- AlNaSe2 (C2), +2.4% uniaxial deformation along [010], cell otherwise fixed: RS-DDH computed band gap 4.97 eV
- low-temperature lithium arsenate: DFT (r2SCAN) highest polar longitudinal frequency 899 cm-1
- Bi2Sn2Ba3 (C2/m): r²SCAN+rVV10 states at the Fermi level 0.28 per eV per atom
- MgZn2O3 (I4/mmm), -0.8% biaxial strain in the (001) plane: MS-B86bl computed band gap 1.59 eV [experiment: MgZn2O3 (alloy, P63mc): band gap = 3.99 eV (film, optical transmission)]
- Cu2PbS2 (Pnma), (102) surface plane: r²SCAN+rVV10 (remark: perhaps lowered by a distortion) surface energy 0.54 J/m²
- InCdAsS (R3m): Boltzmann equation in the hybrid HSE06 share of the lattice thermal conductivity that is tunnelling between modes at 300 K by the Boltzmann equation in HSE06 0.47 %, ratio of the best direction's lattice thermal conductivity to the worst's at 300 K by the Boltzmann equation in HSE06 1.02, lattice thermal conductivity in its worst direction at 300 K by the Boltzmann equation in HSE06 14.61 W/(m K), mean width of the phonons, as a share of their frequency, at 300 K by the Boltzmann equation in HSE06 1.19 %, mean lattice thermal conductivity in HSE06 at 300 K 14.71 W/(m K)
- tetragonal LaVO4 (I41/amd): DFT (r2SCAN) rms displacement along one axis at 298 K (La) 0.079 Å, rms displacement along one axis at 298 K (V) 0.078 Å, rms displacement along one axis at 298 K (O) 0.107 Å
- 4H-ZnS (P63mc): r²SCAN's bands fitted to HSE06's (with spin-orbit coupling) band gap of the bands used, in HSE06 with spin-orbit coupling 3.29 eV